By experiment, one obtains for Li3Ga2 (R-3m, hexagonal axes, 15 atoms per cell, diffraction) a unit cell volume of 229.5 Å³.
Measurements on GdAg2 (I4/mmm, Z = 2, diffraction) yield a unit cell volume of 131 Å³.